Task: estimate the r2SCAN+rVV10 result for Sr2Bi2Te5 [P-3m1].
Answer: phonon cutoff frequency 174 cm⁻¹, highest zone-center longitudinal optical phonon frequency 174 cm⁻¹, ⟨ωph⟩ 90 cm⁻¹, ΘD from the first moment of the phonon DOS 172 K, largest gap in the phonon spectrum 0 cm⁻¹ and zero-point energy (ZPE) 16.7 meV atom⁻¹

Q: What does DFT (r2SCAN) give for Hf₂FePtBi₂ [#122]?
A: The phonon cutoff frequency is 272 cm⁻¹, the highest zone-center longitudinal optical phonon frequency is 268 cm⁻¹, the ⟨ωph⟩ is 136 cm⁻¹, the ΘD from the first moment of the phonon DOS is 261 K, the largest gap in the phonon spectrum is 40 cm⁻¹ and the zero-point energy (ZPE) is 25.3 meV atom⁻¹.

Q: What does DFT (r2SCAN) give for ScInO3 [P63/mmc]?
A: The phonon cutoff frequency is 734 cm⁻¹, the highest zone-center longitudinal optical phonon frequency is 734 cm⁻¹, the ⟨ωph⟩ is 344 cm⁻¹, the ΘD from the first moment of the phonon DOS is 660 K, the largest gap in the phonon spectrum is 0 cm⁻¹ and the zero-point energy (ZPE) is 64.0 meV atom⁻¹.

Task: estimate the DFT (r2SCAN) result for YbRh [Pm-3m].
Answer: phonon cutoff frequency 149 cm⁻¹, ⟨ωph⟩ 108 cm⁻¹, ΘD from the first moment of the phonon DOS 207 K, largest gap in the phonon spectrum 0 cm⁻¹, zero-point energy (ZPE) 20.1 meV atom⁻¹ and constant-volume specific heat capacity at 298 K 0.176 J g⁻¹ K⁻¹

Q: What does DFT (r2SCAN) give for ordered Ge₀.₂₅Si₀.₇₅ [#115]?
A: The phonon cutoff frequency is 494 cm⁻¹, the ⟨ωph⟩ is 300 cm⁻¹, the ΘD from the first moment of the phonon DOS is 576 K, the largest gap in the phonon spectrum is 23 cm⁻¹, the zero-point energy (ZPE) is 55.9 meV atom⁻¹ and the constant-volume specific heat capacity at 298 K is 0.523 J g⁻¹ K⁻¹.

Task: estimate the r2SCAN+U result for NaFeO₂ [#92].
Answer: phonon cutoff frequency 745 cm⁻¹, ⟨ωph⟩ 324 cm⁻¹, ΘD from the first moment of the phonon DOS 622 K, largest gap in the phonon spectrum 109 cm⁻¹, zero-point energy (ZPE) 60.3 meV atom⁻¹ and constant-volume specific heat capacity at 298 K 0.716 J g⁻¹ K⁻¹

Q: What does DFT (r2SCAN) give for CaNb₂F₁₁ [#72] (remark: has imaginary modes; may be too low, without LO-TO splitting)?
A: The phonon cutoff frequency is 677 cm⁻¹.

Task: estimate the DFT (r2SCAN) result for BeP₂ [#15].
Answer: phonon cutoff frequency 675 cm⁻¹, ⟨ωph⟩ 399 cm⁻¹, ΘD from the first moment of the phonon DOS 766 K, largest gap in the phonon spectrum 52 cm⁻¹, zero-point energy (ZPE) 74.3 meV atom⁻¹ and constant-volume specific heat capacity at 298 K 0.766 J g⁻¹ K⁻¹

Task: estimate the DFT (r2SCAN) result for Sr(N3)2 [Fddd].
Answer: phonon cutoff frequency 2247 cm⁻¹, highest zone-center longitudinal optical phonon frequency 2247 cm⁻¹, ⟨ωph⟩ 567 cm⁻¹, ΘD from the first moment of the phonon DOS 1087 K, largest gap in the phonon spectrum 733 cm⁻¹ and zero-point energy (ZPE) 105.4 meV atom⁻¹

Q: What does DFT (r2SCAN) give for K₂Mg(SeO₃)₂ [#166]?
A: The phonon cutoff frequency is 835 cm⁻¹, the highest zone-center longitudinal optical phonon frequency is 835 cm⁻¹, the ⟨ωph⟩ is 324 cm⁻¹, the ΘD from the first moment of the phonon DOS is 621 K, the largest gap in the phonon spectrum is 186 cm⁻¹ and the zero-point energy (ZPE) is 60.2 meV atom⁻¹.

Task: estimate the r2SCAN+rVV10 result for In₄S₃ [#58].
Answer: phonon cutoff frequency 311 cm⁻¹, ⟨ωph⟩ 148 cm⁻¹, ΘD from the first moment of the phonon DOS 283 K, largest gap in the phonon spectrum 19 cm⁻¹, zero-point energy (ZPE) 27.5 meV atom⁻¹ and constant-volume specific heat capacity at 298 K 0.297 J g⁻¹ K⁻¹

Q: What does DFT (r2SCAN) give for TbNi₂Ge₂ [#139]?
A: The phonon cutoff frequency is 263 cm⁻¹, the ⟨ωph⟩ is 162 cm⁻¹, the ΘD from the first moment of the phonon DOS is 311 K, the largest gap in the phonon spectrum is 0 cm⁻¹, the zero-point energy (ZPE) is 30.2 meV atom⁻¹ and the constant-volume specific heat capacity at 298 K is 0.279 J g⁻¹ K⁻¹.

Task: estimate the DFT (r2SCAN) result for GaBF4 [Pnma].
Answer: phonon cutoff frequency 1153 cm⁻¹, highest zone-center longitudinal optical phonon frequency 1153 cm⁻¹, ⟨ωph⟩ 377 cm⁻¹, ΘD from the first moment of the phonon DOS 724 K, largest gap in the phonon spectrum 232 cm⁻¹ and zero-point energy (ZPE) 70.2 meV atom⁻¹

Task: estimate the DFT (r2SCAN) result for Cu₂HgSnS₄ [#31] (remark: may be too low, without LO-TO splitting).
Answer: phonon cutoff frequency 353 cm⁻¹

Measurements on SrCu2Sb2 (P4/nmm) find a Debye temperature of 234 K (CaBe2Ge2-type tetragonal, single crystal, calorimetric, low-temperature heat capacity).
Task: estimate the DFT (r2SCAN) result for SrCu₂Sb₂ [#129].
Answer: phonon cutoff frequency 194 cm⁻¹, ⟨ωph⟩ 111 cm⁻¹, ΘD from the first moment of the phonon DOS 213 K, largest gap in the phonon spectrum 27 cm⁻¹, zero-point energy (ZPE) 20.6 meV atom⁻¹ and constant-volume specific heat capacity at 298 K 0.265 J g⁻¹ K⁻¹

Task: estimate the DFT (r2SCAN) result for LiSi₂N₃ [#36].
Answer: phonon cutoff frequency 1224 cm⁻¹, highest zone-center longitudinal optical phonon frequency 1224 cm⁻¹, ⟨ωph⟩ 573 cm⁻¹, ΘD from the first moment of the phonon DOS 1099 K, largest gap in the phonon spectrum 22 cm⁻¹ and zero-point energy (ZPE) 106.5 meV atom⁻¹

Task: estimate the DFT (r2SCAN) result for orthorhombic ZnSiN₂.
Answer: phonon cutoff frequency 1022 cm⁻¹, highest zone-center longitudinal optical phonon frequency 1022 cm⁻¹, ⟨ωph⟩ 501 cm⁻¹, ΘD from the first moment of the phonon DOS 960 K, largest gap in the phonon spectrum 54 cm⁻¹ and zero-point energy (ZPE) 93.1 meV atom⁻¹

Task: estimate the DFT (r2SCAN) result for Cs₂PtH₆ [#225].
Answer: phonon cutoff frequency 2127 cm⁻¹, ⟨ωph⟩ 762 cm⁻¹, ΘD from the first moment of the phonon DOS 1461 K, largest gap in the phonon spectrum 818 cm⁻¹, zero-point energy (ZPE) 141.7 meV atom⁻¹ and constant-volume specific heat capacity at 298 K 0.251 J g⁻¹ K⁻¹

Q: What does DFT (r2SCAN) give for α-SrAl₂O₄?
A: The phonon cutoff frequency is 938 cm⁻¹, the highest zone-center longitudinal optical phonon frequency is 938 cm⁻¹, the ⟨ωph⟩ is 427 cm⁻¹, the ΘD from the first moment of the phonon DOS is 818 K, the largest gap in the phonon spectrum is 35 cm⁻¹ and the zero-point energy (ZPE) is 79.3 meV atom⁻¹.

Q: What does DFT (r2SCAN) give for Na₂CeCdO₄ [#10]?
A: The phonon cutoff frequency is 550 cm⁻¹, the highest zone-center longitudinal optical phonon frequency is 550 cm⁻¹, the ⟨ωph⟩ is 248 cm⁻¹, the ΘD from the first moment of the phonon DOS is 476 K, the largest gap in the phonon spectrum is 0 cm⁻¹ and the zero-point energy (ZPE) is 46.1 meV atom⁻¹.

When ZrO2 (fluorite, Fm-3m) is measured, the zone-centre LO phonon is 680 cm⁻¹.
Q: What does DFT (r2SCAN) give for ZrO₂ [#62]?
A: The phonon cutoff frequency is 736 cm⁻¹, the highest zone-center longitudinal optical phonon frequency is 736 cm⁻¹, the ⟨ωph⟩ is 381 cm⁻¹, the ΘD from the first moment of the phonon DOS is 731 K, the largest gap in the phonon spectrum is 0 cm⁻¹ and the zero-point energy (ZPE) is 70.8 meV atom⁻¹.

Task: estimate the r2SCAN+rVV10 result for Ba₂SrTe₃ [#164].
Answer: phonon cutoff frequency 153 cm⁻¹, highest zone-center longitudinal optical phonon frequency 153 cm⁻¹, ⟨ωph⟩ 87 cm⁻¹, ΘD from the first moment of the phonon DOS 167 K, largest gap in the phonon spectrum 0 cm⁻¹ and zero-point energy (ZPE) 16.2 meV atom⁻¹

Q: What does r2SCAN+rVV10 give for ordered Zr₀.₅Ti₀.₅S₂ [#12]?
A: The phonon cutoff frequency is 376 cm⁻¹, the highest zone-center longitudinal optical phonon frequency is 371 cm⁻¹, the ⟨ωph⟩ is 223 cm⁻¹, the ΘD from the first moment of the phonon DOS is 428 K, the largest gap in the phonon spectrum is 0 cm⁻¹ and the zero-point energy (ZPE) is 41.5 meV atom⁻¹.

Q: What does DFT (r2SCAN) give for elpasolite K₂NaAlH₆?
A: The phonon cutoff frequency is 1586 cm⁻¹, the ⟨ωph⟩ is 629 cm⁻¹, the ΘD from the first moment of the phonon DOS is 1207 K, the largest gap in the phonon spectrum is 249 cm⁻¹, the zero-point energy (ZPE) is 117.0 meV atom⁻¹ and the constant-volume specific heat capacity at 298 K is 1.03 J g⁻¹ K⁻¹.